YAlO3 (space group P63cm) / PBEsol ΔSCF, scaled to measurement / estimated energy of Ce³⁺'s lowest 4f-5d absorption 2.98 eV
Ba2Si5N8 (space group Pmn21) / PBEsol ΔSCF, scaled to measurement / estimated energy of Ce³⁺'s lowest 4f-5d absorption 2.94 eV
rubidium gadolinium zinc selenide (RbGdZnSe$_3$) (space group Cmcm, no. 63) / r2SCAN+U ΔSCF, scaled to measurement / estimated energy of Ce³⁺'s lowest 4f-5d absorption 2.66 eV
witherite (BaCO3) (space group Pnma) / r2SCAN+U ΔSCF, scaled to measurement / estimated energy of Ce³⁺'s lowest 4f-5d absorption 3.68 eV
Sr$_3$GeO$_5$ (space group P4/ncc, no. 130) / r2SCAN+U ΔSCF, scaled to measurement / estimated energy of Ce³⁺'s lowest 4f-5d absorption 3.01 eV